Task: estimate the r2SCAN+D4 result for BC2N (P2221).
Answer: volume per atom 5.8 Å^3/atom

Task: estimate the PBEsol0 result for YPdBi (F-43m) (on the lattice of YNiBi).
Answer: theoretical minimum direct band gap 2.280 eV
When unstrained YPdBi (F-43m) is measured, the band gap is 0.1 eV (4.6 K, scanning tunnelling spectroscopy).

Task: estimate the VASP (PBEsol) result for GaSb with 20% GaAs, doped with 10^15.3 cm⁻³ Zn, grown at 550 °C with anion share 0.42.
Answer: log₁₀ of the free-hole density n_h in cm⁻³ 18.58, acceptor level measured from the valence-band edge 0.0126 eV, log10 of the compensating charge density in cm⁻³ 12.42 and chemical-potential supersaturation -1.26 eV

Task: estimate the r2SCAN+rVV10 result for Cs₄Tc₆S₁₃ (C2/c, No. 15).
Answer: crystallographic density D_x 4.48 g/cm³, ΔE vs. competing phases -39 meV/atom and E_coh per atom 4.60 eV/atom

Q: What does HSE06 give for KSbO₂ (Pbcm, No. 57)?
A: The theoretical minimum direct band gap is 3.76 eV.

Q: What does r2SCAN give for ScMgRh₄Pb₂ (R3̄m, No. 166)?
A: The crystallographic density D_x is 11.07 g/cm³, the E_coh per atom is 4.65 eV/atom and the density of states at the Fermi level is 0.538 per eV per atom.

Q: What does r2SCAN give for MgIrGa (Pnma)?
A: The magnetic moment is 0.00 Bohr magnetons per atom.

Q: What does PBEsol+DMFT at 600 K with a fixed double counting give for CrFeAlB₂ (Cmcm, No. 63) (double counting: fixed, kelvin: 600)?
A: The magnetic-ion contribution to the states at the poorer edge of the DMFT gap (0 if there is no gap or a wide band sets it) is 0.0 %.

Q: What does r2SCAN give for CuInF₆ (P312, No. 149)?
A: The magnetic moment is 0.00 Bohr magnetons per atom.

Task: estimate the PBEsol result for Pb replacing Al (PbAl) in fluorite-type PtAl₂ (1-in-16 replacement).
Answer: DOS within ~0.4 eV of E_F 0.387 states/eV per atom

Task: estimate the r2SCAN+rVV10 result for KLuZnPo3 (Cmcm).
Answer: crystallographic density D_x 7.46 g/cm³, ΔE vs. competing phases -10 meV/atom and E_coh per atom 3.38 eV/atom

Q: What does r2SCAN+rVV10 give for Mn₂CoH₅ (I4mm, No. 107)?
A: The crystallographic density D_x is 4.94 g/cm³, the E_coh per atom is 3.06 eV/atom and the density of states at the Fermi level is 0.01 per eV per atom.